Simulation summary

| formula | space group | system | method | result | measured |
|---|---|---|---|---|---|
| Cd3TeSe2 | Cc | - | r2SCAN+rVV10 | calculated minimum direct energy gap 0.99 eV | - |
| rutile magnesium difluoride | - | structure relaxed at the r²SCAN level | QSGW with the vertex | calculated minimum direct energy gap 13.75 eV | band gap 12.4 eV (reflectance) |
| RbKMnBr4 | P21/m | - | HSE | calculated minimum direct energy gap 4.86 eV | - |
| AlTa$_{3}$S$_{6}$ | P6$_{3}$/mcm, no. 193 | - | HSE | calculated minimum direct energy gap 0.98 eV; calculated E$_{g}$ (with SOC) 0.12 eV; calculated smallest direct gap including spin–orbit coupling (SOC) 0.98 eV | - |
| Zn(HF)$_{2}$(AsF$_{6}$)$_{2}$ | P-1, no. 2 | - | r2SCAN+rVV10 | calculated minimum direct energy gap 5.85 eV | - |
| BiCmI$_{6}$ | C2, no. 5 | - | r2SCAN+rVV10 | calculated minimum direct energy gap 2.82 eV | - |
| ZnScCrS$_{4}$ | Imma, no. 74 | - | HSE | calculated minimum direct energy gap 2.03 eV | - |
| Cs$_{3}$SrCa$_{2}$F$_{9}$ | P-3m1, no. 164 | - | r²SCAN | calculated minimum direct energy gap 7.78 eV | - |